DFT results

ZrHfO4 (space group I41/a) | r²SCAN | directionally averaged linear coefficient of thermal expansion (CTE) at room temperature 11.16 10⁻⁶/K | linear thermal expansivity normal to the c-axis at room temperature 9.073 10⁻⁶/K | linear thermal expansion coefficient parallel to the c axis at room temperature 15.33 10⁻⁶/K | Gruneisen gamma at room temperature 2.261 | molar heat capacity at constant pressure and 300 K 115.56 J/(mol K) | S_298.15 115.68 J/(mol K)
delafossite AgInO2 (space group R-3m) | r²SCAN | directionally averaged linear coefficient of thermal expansion (CTE) at room temperature 5.969 10⁻⁶/K | Gruneisen gamma at room temperature 0.950 | molar heat capacity at constant pressure and 300 K 82.60 J/(mol K) | S_298.15 104.72 J/(mol K)
CaMg7 (space group P-6m2) | GGA-PBEsol | directionally averaged linear coefficient of thermal expansion (CTE) at room temperature 24.03 10⁻⁶/K | Gruneisen gamma at room temperature 1.479 | molar heat capacity at constant pressure and 300 K 198.40 J/(mol K) | S_298.15 272.16 J/(mol K)
Mg4AgPt3Sb4 (space group P-43m) | GGA-PBEsol | directionally averaged linear coefficient of thermal expansion (CTE) at room temperature 12.18 10⁻⁶/K | Gruneisen gamma at room temperature 1.741 | molar heat capacity at constant pressure and 300 K 292.8 J/(mol K) | S_298.15 439.9 J/(mol K)
chalcopyrite CuInS2 (space group I-42d) | GGA-PBEsol | directionally averaged linear coefficient of thermal expansion (CTE) at room temperature 6.705 10⁻⁶/K | Gruneisen gamma at room temperature 0.838 | molar heat capacity at constant pressure and 300 K 91.88 J/(mol K) | S_298.15 132.52 J/(mol K)
Sc2RuIr (space group P4/mmm) | r²SCAN | directionally averaged linear coefficient of thermal expansion (CTE) at room temperature 7.981 10⁻⁶/K | Gruneisen gamma at room temperature 1.690 | molar heat capacity at constant pressure and 300 K 95.12 J/(mol K) | S_298.15 123.36 J/(mol K)
rock-salt barium monoxide (BaO) (space group Fm-3m) | GGA-PBEsol | directionally averaged linear coefficient of thermal expansion (CTE) at room temperature 15.11 10⁻⁶/K | Gruneisen gamma at room temperature 1.874 | molar heat capacity at constant pressure and 300 K 48.32 J/(mol K) | S_298.15 73.70 J/(mol K); vs experimental value: linear thermal expansion coefficient = 17.8 10⁻⁶/K (B1, 293 to 1148 K), Grüneisen parameter = 1.56, heat capacity = 47.28 J/(mol K) (rock salt, 298 K), standard entropy = 70.2 J/(mol K) (298 K)
chernovite (yttrium orthoarsenate) (YAsO4) | PET-OMAD-S (machine-learned potential) | directionally averaged linear coefficient of thermal expansion (CTE) at room temperature 3.939 10⁻⁶/K | Gruneisen gamma at room temperature 0.653 | molar heat capacity at constant pressure and 300 K 112.08 J/(mol K) | S_298.15 115.74 J/(mol K); vs experimental value: heat capacity = 120.75 J/(mol K) (single crystal, 298.15 K)
GaAlSb2 (space group I-42d) | GGA-PBEsol (remark: doubtful: differences from other cells or methods may come from unequal k-meshes, smearings or other settings) | directionally averaged linear coefficient of thermal expansion (CTE) at room temperature 4.635 10⁻⁶/K | Gruneisen gamma at room temperature 0.551 | S_298.15 144.84 J/(mol K)
MnFe3 (space group Pm-3m) | PET-OMAD-S (machine-learned potential) | directionally averaged linear coefficient of thermal expansion (CTE) at room temperature 10.56 10⁻⁶/K | Gruneisen gamma at room temperature 2.413 | molar heat capacity at constant pressure and 300 K 93.12 J/(mol K) | S_298.15 102.08 J/(mol K)
indium(II) telluride (InTe) (space group Fm-3m) | LDA | directionally averaged linear coefficient of thermal expansion (CTE) at room temperature 18.81 10⁻⁶/K | Gruneisen gamma at room temperature 2.119 | molar heat capacity at constant pressure and 300 K 51.44 J/(mol K) | S_298.15 96.92 J/(mol K); vs experimental value: InTe (I4/mcm): heat capacity = 50.68 J/(mol K) (298.15 K, adiabatic calorimetry), standard entropy = 105.7 J/(mol K) (298 K)
LaYSe2 (space group P4/mmm) | PET-OMAD-S (machine-learned potential) | directionally averaged linear coefficient of thermal expansion (CTE) at room temperature 15.56 10⁻⁶/K | Gruneisen gamma at room temperature 2.310 | molar heat capacity at constant pressure and 300 K 99.36 J/(mol K) | S_298.15 156.88 J/(mol K)
fergusonite yttrium orthoniobate (YNbO4) | PET-OMAD-S (machine-learned potential) | directionally averaged linear coefficient of thermal expansion (CTE) at room temperature 8.941 10⁻⁶/K | Gruneisen gamma at room temperature 1.509 | molar heat capacity at constant pressure and 300 K 116.40 J/(mol K) | S_298.15 113.88 J/(mol K)
rock-salt LaAs (space group Fm-3m) | GGA-PBEsol | directionally averaged linear coefficient of thermal expansion (CTE) at room temperature 9.706 10⁻⁶/K | Gruneisen gamma at room temperature 1.482 | molar heat capacity at constant pressure and 300 K 48.92 J/(mol K) | S_298.15 77.64 J/(mol K)
HfPdGe (space group Pnma) | GGA-PBEsol | directionally averaged linear coefficient of thermal expansion (CTE) at room temperature 8.978 10⁻⁶/K | Gruneisen gamma at room temperature 1.962 | molar heat capacity at constant pressure and 300 K 72.09 J/(mol K) | S_298.15 103.41 J/(mol K)
Mg2TiGeO6 (space group R3) | r²SCAN | directionally averaged linear coefficient of thermal expansion (CTE) at room temperature 7.338 10⁻⁶/K | Gruneisen gamma at room temperature 1.355 | molar heat capacity at constant pressure and 300 K 180.7 J/(mol K) | S_298.15 141.9 J/(mol K)
antiperovskite Sc3SnC | r²SCAN | directionally averaged linear coefficient of thermal expansion (CTE) at room temperature 8.202 10⁻⁶/K | Gruneisen gamma at room temperature 1.353 | molar heat capacity at constant pressure and 300 K 110.50 J/(mol K) | S_298.15 129.05 J/(mol K)
Zr2HfGeO8 (space group I-4) | GGA-PBEsol | directionally averaged linear coefficient of thermal expansion (CTE) at room temperature 6.165 10⁻⁶/K | Gruneisen gamma at room temperature 1.409 | molar heat capacity at constant pressure and 300 K 223.9 J/(mol K) | S_298.15 209.6 J/(mol K)
half-Heusler MgPtSb (space group F-43m) | r²SCAN | directionally averaged linear coefficient of thermal expansion (CTE) at room temperature 11.36 10⁻⁶/K | Gruneisen gamma at room temperature 1.891 | molar heat capacity at constant pressure and 300 K 73.14 J/(mol K) | S_298.15 108.27 J/(mol K)
NbIr3 (space group R-3m) | GGA-PBEsol | directionally averaged linear coefficient of thermal expansion (CTE) at room temperature 6.030 10⁻⁶/K | Gruneisen gamma at room temperature 2.320 | molar heat capacity at constant pressure and 300 K 97.12 J/(mol K) | S_298.15 132.56 J/(mol K)
Y3TiB8 (space group P6/mmm) | PET-OMAD-S (machine-learned potential) | directionally averaged linear coefficient of thermal expansion (CTE) at room temperature 5.631 10⁻⁶/K | Gruneisen gamma at room temperature 1.137 | molar heat capacity at constant pressure and 300 K 206.2 J/(mol K) | S_298.15 162.5 J/(mol K)
PdPt3As8 (space group R-3) | PET-OMAD-S (machine-learned potential) | directionally averaged linear coefficient of thermal expansion (CTE) at room temperature 8.204 10⁻⁶/K | Gruneisen gamma at room temperature 1.549 | molar heat capacity at constant pressure and 300 K 282.2 J/(mol K) | S_298.15 369.6 J/(mol K)
MgCd2C3N6 (space group C2/m) | PET-OMAD-S (machine-learned potential) | directionally averaged linear coefficient of thermal expansion (CTE) at room temperature 10.13 10⁻⁶/K | Gruneisen gamma at room temperature 1.135 | molar heat capacity at constant pressure and 300 K 209.3 J/(mol K) | S_298.15 231.7 J/(mol K)
GaAl4As4Sb (space group Imm2) | r²SCAN | directionally averaged linear coefficient of thermal expansion (CTE) at room temperature 4.324 10⁻⁶/K | Gruneisen gamma at room temperature 0.594 | molar heat capacity at constant pressure and 300 K 224.0 J/(mol K) | S_298.15 295.7 J/(mol K)
Rh3Mg2In (space group P-3m1) | GGA-PBEsol | directionally averaged linear coefficient of thermal expansion (CTE) at room temperature 10.55 10⁻⁶/K | Gruneisen gamma at room temperature 1.822 | molar heat capacity at constant pressure and 300 K 142.56 J/(mol K) | S_298.15 185.76 J/(mol K)
MgO (space group Cmc21) | r²SCAN | directionally averaged linear coefficient of thermal expansion (CTE) at room temperature 4.314 10⁻⁶/K | Gruneisen gamma at room temperature 0.605 | molar heat capacity at constant pressure and 300 K 35.86 J/(mol K) | S_298.15 28.70 J/(mol K); vs experimental value: MgO (Fm-3m): linear thermal expansion coefficient = 13.5 10⁻⁶/K (approximate), heat capacity = 37.38 J/(mol K) (300 K); MgO (NaCl structure, Fm-3m): Grüneisen parameter = 1.54 (thermodynamic); MgO (periclase): standard entropy = 6.44 cal/(mol K) (298 K, macrocrystalline)
rock-salt caesium bromide (CsBr) (space group Fm-3m) | GGA-PBEsol | directionally averaged linear coefficient of thermal expansion (CTE) at room temperature 38.15 10⁻⁶/K | Gruneisen gamma at room temperature 1.641 | molar heat capacity at constant pressure and 300 K 52.32 J/(mol K) | S_298.15 116.90 J/(mol K); vs experimental value: CsBr (CsCl structure, Pm-3m): Grüneisen parameter = 2 (high-temperature limit); CsBr (Pm-3m): linear thermal expansion coefficient = 47.9 10⁻⁶/K (293 to 323 K), heat capacity = 52.93 J/(mol K) (298 K), standard entropy = 113.1 J/(mol K) (298.15 K, evaluated compilation)
B2AsP (space group P-4m2) | PET-OMAD-S (machine-learned potential) | directionally averaged linear coefficient of thermal expansion (CTE) at room temperature 3.410 10⁻⁶/K | Gruneisen gamma at room temperature 0.688 | molar heat capacity at constant pressure and 300 K 65.36 J/(mol K) | S_298.15 54.56 J/(mol K)
CuAgB2S4 (space group I-4) | GGA-PBEsol | directionally averaged linear coefficient of thermal expansion (CTE) at room temperature 7.630 10⁻⁶/K | Gruneisen gamma at room temperature 1.180 | molar heat capacity at constant pressure and 300 K 160.16 J/(mol K) | S_298.15 183.28 J/(mol K)
B1 zirconium mononitride (ZrN) | PET-OMAD-S (machine-learned potential) | directionally averaged linear coefficient of thermal expansion (CTE) at room temperature 6.712 10⁻⁶/K | Gruneisen gamma at room temperature 1.751 | molar heat capacity at constant pressure and 300 K 39.56 J/(mol K) | S_298.15 38.16 J/(mol K); vs experimental value: linear thermal expansion coefficient = 7.2 10⁻⁶/K (B1 (NaCl)), heat capacity = 40.44 J/(mol K) (298.15 K), standard entropy = 9.29 cal/(mol K) (S(298.15 K) - S(0 K))
BeRu3Ti4 (space group Im-3m) | GGA-PBEsol | directionally averaged linear coefficient of thermal expansion (CTE) at room temperature 6.933 10⁻⁶/K | Gruneisen gamma at room temperature 1.605 | molar heat capacity at constant pressure and 300 K 180.88 J/(mol K) | S_298.15 198.08 J/(mol K)
rock-salt ScAs (space group Fm-3m) | GGA-PBEsol | directionally averaged linear coefficient of thermal expansion (CTE) at room temperature 10.36 10⁻⁶/K | Gruneisen gamma at room temperature 1.490 | molar heat capacity at constant pressure and 300 K 46.94 J/(mol K) | S_298.15 58.54 J/(mol K)